Simulation summary

| Crystal | Symmetry | measured | Functional | Volume [Å³/atom] |
|---|---|---|---|---|
| UReB3 | P63/mmc | volume 11.40 Å³/atom (diffraction) | r2SCAN | 11.3 |